Simulation summary

Rh2Co2PtAl5 (space group C2/m) | PET-OMat-S (machine-learned potential) | V/N: 13.1 Å^3/atom
tetragonal V₂Pd₅Rh (space group I4/mmm) | r2SCAN meta-GGA (remark: doubtful) | V/N: 14.4 Å^3/atom
rhombohedral MgSe (space group R3m), uniaxially strained by +2% along [11̄00] | PET-MAD-S 1.6 (machine-learned potential) | V/N: 26.6 Å^3/atom
tetragonal CuHg₂GaTe₄ (space group I4̄) | DFT (PBEsol) | V/N: 30.3 Å^3/atom
orthorhombic GeBi₂S₂Te₂ (space group Imm2) | r2SCAN meta-GGA | V/N: 30.6 Å^3/atom
L12 CrPt₃ (space group Pm3̄m) | vdW-DF-cx | V/N: 14.5 Å^3/atom; vs lab value: volume 14.52 Å³/atom (diffraction)
monoclinic Mg₄InGaSb₂N₈ (space group Pm) | SevenNet-0 (machine-learned potential) | V/N: 13.9 Å^3/atom
orthorhombic Sc₃InBi₂O₄ (space group Amm2) | HSE06 hybrid DFT | V/N: 17.8 Å^3/atom
rhombohedral Sc₁₄Zr₂₁N₂₈S (space group R3̄), spin polarisation off | r2SCAN meta-GGA | V/N: 13.1 Å^3/atom
β-Ga₂O₃, under biaxial strain of -1% in the (001) plane | GFN1-xTB (tight binding) | V/N: 11.0 Å^3/atom; vs lab value: unstrained Ga2O3 (C2/m): volume 10.44 Å³/atom (273 K, diffraction)
rhombohedral SrPH (space group R3m) | r2SCAN+rVV10 | V/N: 20.6 Å^3/atom
Cu0.254Ag0.746 (space group Fm-3m), random alloy | r2SCAN meta-GGA | V/N: 15.9 Å^3/atom